First-principles data

Crystal; Symmetry; System; Method; Computed energy gap [eV]; experiment
Y2Cu2GeSn (11-20); P3m1, No. 156; 8.7 Å thick layer; BEEF-vdW; 0.0; -
SnHfS4; C2/c, No. 15; -; HSE06; 1.5; -
AlZn2La3Mg3; P-62m, No. 189; -; MS0; 0.0; -
RhKS2; R-3m, No. 166; -; r2SCANh; 2.0; -
CdI2-type HfS2; -; under an applied pressure of 4 GPa; r2SCAN+rVV10; 0.9; HfS2 (P-3m1): band gap 2.06 eV (an indirect gap, at 20 K, by optical transmittance and thermoreflectance, on a single crystal)
Ga3RhMg2; P63/mmc, No. 194; -; r²SCAN; 0.0; -
AlInSr2O5; Cmc21, No. 36; -; r²SCAN; 3.5; -
Zr2In3Tl5Te8; P1, No. 1; -; PBEsol; 0.0; -
SbNO; Cc, No. 9; -; HSE06; 2.6; -
PdV2Ta6; Immm, No. 71; under uniaxial strain of +0.5% in the [010] direction; HSE06; 0.0; -
Ce2PuN2Te2; C2/m; -; HSE06; 1.1; -
ZrTa2Fe3; P4/mmm; spins alternating (100) planes; HSE06; 0.0; -
PdMg5; Pmma, No. 51; -; r²SCAN; 0.0; -
laurite (RuS2); -; -; HSE06; 1.9; band gap 1.4 eV
ScAlN2; Pmc21; -; RS-DDH; 2.9; -
HfScCs2O3N; P21/m, No. 11; -; HSE06; 4.0; -
Sn2Pd; Pnnm, No. 58; -; optB88-vdW; 0.0; Sn2Pd (phase not stated): band gap 0 eV (a metal, no gap)
AgAlTe2; I-42d; at 4.5 GPa; PBEsol; 1.4; AgAlTe2 (chalcopyrite, I-42d) at ambient pressure: band gap 2.27 eV (300 K)
C20H20I2N8; P-1; -; HSE06; 3.5; -
CrFe2AgOF8; Pnma, No. 62; -; r2SCAN+U; 1.9; -
SnCa6O8; Fm-3m, No. 225; under an applied pressure of 3 GPa; PBEsol; 3.3; -
TiAuIn2; P4/mmm; -; PBEsol; 0.0; -
Cu3Co2Mo3; R32, No. 155; -; r2SCAN-L; 0.0; -
VAuAg2Te4; P-42m, No. 111; -; rSCAN; 0.5; -
CeP; Fm-3m; -; HSE06; 0.0; -
Mo3S4; P-1; -; HSE06; 0.0; Mo3S4 (Mo6PbS8 type, R-3): band gap 0 eV (a metal, no gap)
CsP15; P-1, No. 2; -; r2SCAN+rVV10; 1.5; -
Ga4CaO7; C2/c, No. 15; -; WC; 2.7; -
HgCd2S3; Cmc21, No. 36; -; HSE06; 1.6; -
VTiO4; C2, No. 5; -; HSE06; 2.0; -
Ga3AuY2; Fmmm, No. 69; -; r²SCAN; 0.0; -
Bi2SeS2; Pnma, No. 62; -; HSE06; 1.6; -